First-principles data

Crystal & Symmetry & System & experiment & Method & Remark & Result \\
\hline
LiNb₃O₈ (lithium triniobate) & No. 14 & - & band gap 3.76 eV (powder, diffuse reflectance) & hybrid DFT (HSE06) & - & calculated smallest valence-to-conduction band separation at the same k-point 4.78 eV; calculated E_gap with SO coupling 4.73 eV; mass density 5.00 g/cm³; decomposition energy (negative if stable) -2 meV atom⁻¹ \\
CaLa₂Te₃ & No. 164 & - & - & hybrid DFT (HSE06) & - & calculated E_gap with SO coupling 0.00 eV \\
melt-quenched amorphous Zr₀.₅₄La₀.₃₁Hf₀.₁₅O₁.₈₅ & - & - & - & r²SCAN+rVV10 & a learned potential made the glass & high-frequency dielectric constant 4.42; static dielectric constant 23.8 \\
LiTbSe2 & R-3m & - & - & DFT (r2SCAN) & without LO-TO splitting & maximum zone-center phonon frequency (no LO-TO splitting) 248 cm^-1 \\
PtCr₂O₆ & No. 58 & - & - & r²SCAN+U & - & calculated band gap E_g 0.00 eV \\
ThO₂(110)/hexagonal Si₃N₄(101̄0) junction, fit 2 & - & - & - & r²SCAN+rVV10 & - & work of separation 2.60 J m⁻²; shortest interatomic distance across the interface 1.68 angstrom; interface dipole Δ -3.93 eV \\
CoPtO2 & R-3m & Co 2p3/2 core level & - & r²SCAN+U & - & core-level binding energy referenced to the Fermi level 780.87 eV \\
BaAl₄Sb₂O₁₂ & No. 87 & electron carriers & - & r²SCAN+SOC & - & maximum power factor divided by relaxation time at room temperature 2.8 ×10¹⁰ W/(m K² s); maximum power factor divided by relaxation time at 600 K 7.4 ×10¹⁰ W/(m K² s); maximum power factor divided by relaxation time at 900 K 13 ×10¹⁰ W/(m K² s) \\
beta-Zr₂N₂S & - & electron carriers & - & r²SCAN+SOC & The undoped crystal's own electrons and holes change the coefficient by 10 μV/K or more up to 10¹⁸ per cm³ at 900 K, and the second set's often at heavier doping and lower temperature too. Those values hang on the gap, and on giving electrons and holes the same relaxation time. r2SCAN usually makes a gap too narrow. HSE06 gives these bands a gap of 1.43 eV & maximum power factor divided by relaxation time at room temperature 6.2 ×10¹⁰ W/(m K² s); maximum power factor divided by relaxation time at 600 K 16 ×10¹⁰ W/(m K² s); maximum power factor divided by relaxation time at 900 K 29 ×10¹⁰ W/(m K² s) \\
LaCuMnSe₃ & No. 11 & - & - & DFT (r2SCAN) & - & square root of the a-axis mean-square displacement of Mn at 298 K 0.120 angstrom; r.m.s. amplitude of vibration of manganese parallel to the b axis at 298 K 0.123 angstrom; rms displacement of Mn along c at 298 K 0.118 angstrom; square root of the a-axis mean-square displacement of Se at 298 K 0.101 angstrom; r.m.s. amplitude of vibration of selenium parallel to the b axis at 298 K 0.093 angstrom; rms displacement of Se along c at 298 K 0.095 angstrom \\
CrRuIrGa & - & (110) film, about 10 Å thick, with Mo for the outermost Cr & - & hybrid DFT (HSE06) & - & magnetic moment per atom 0.39 Bohr magnetons per atom \\
ScPOTeSe₂ & No. 1 & - & - & SevenNet-l3i5 (machine-learned potential) & - & lowest optical phonon frequency at Γ (imaginary shown as negative) 42.94 cm^-1 \\
microcline (KAlSi₃O₈) & - & - & - & DFT (r2SCAN) & - & nearest-neighbour Si–O distance 1.59 angstrom; nearest-neighbour Al–O distance 1.74 angstrom; nearest-neighbour K–O distance 2.71 angstrom \\
C16H13IN2S & P-1 & - & - & r²SCAN+rVV10 & - & magnitude of the I quadrupole coupling constant 34.0 MHz; maximum iodine nuclear quadrupole resonance (NQR) frequency 9.75 MHz \\
KNbS₃ & No. 11 & - & - & r²SCAN+rVV10 & - & atomic volume 25.6 A^3/atom \\
Ta2NiTe6 & C2/m & - & - & r²SCAN+rVV10 & - & second-order elastic constant C46 -8.7 GPa \\
MnAlO₃ & No. 2 & - & - & r²SCAN+U & - & average partial charge on manganese by Bader partitioning 1.83 e; average partial charge on aluminum by Bader partitioning 2.59 e; average partial charge on oxygen by Bader partitioning -1.47 e \\
Ti₂S & No. 58 & at 300 kelvin & - & DFT (r2SCAN) & metallic, and in good metals electrons carry most of the heat; the lattice part leaves out scattering by electrons, so may be too high & electronic thermal conductivity at room temperature from the Wiedemann–Franz law (PBEsol) 8.7 W m⁻¹ K⁻¹; lattice contribution to the thermal conductivity along a within one grain of size 100 nm 5.2 W m⁻¹ K⁻¹; b-axis κ_ph within one 100 nm crystallite 5.0 W m⁻¹ K⁻¹; c-axis lattice thermal conductivity of a single 100 nm grain 12 W m⁻¹ K⁻¹ \\
Mg₂La₃LuO₈ & No. 38 & - & - & MACE-MPA-0 (machine-learned potential) & - & lowest optical phonon frequency at Γ (imaginary shown as negative) -187.9 cm^-1 \\
Ca₈AsP₃I₄ & No. 166 & O incorporated on the As sublattice & - & r²SCAN+rVV10 with HSE06 band edges & further charges may be stable & N_unpaired (q = +1) 0.00; N_unpaired (q = 0) 1 \\
Y₃CuGeSe₇ & No. 173 & Sb incorporated on the Ge sublattice & - & r²SCAN with HSE06 band edges & - & FWHM at room temperature of the luminescence from hole capture by a centre of charge 0 0.30 eV \\
Np₂Pu₃NbN₆ & No. 12 & - & - & DFT (r2SCAN) & - & nearest-neighbour Nb–N distance 2.23 angstrom; nearest-neighbour Np–N distance 2.40 angstrom; nearest-neighbour Pu–N distance 2.44 angstrom \\
GaSc₂Au & No. 225 & - & - & r²SCAN-L & doubtful & average electron speed at the Fermi level 3.437 10⁵ m/s \\
YRuGe & No. 139 & - & - & DFT (r2SCAN) & - & mean Bader atomic volume of yttrium 16.3 Å³; mean Bader atomic volume of ruthenium 18.3 Å³; mean Bader atomic volume of germanium 24.8 Å³ \\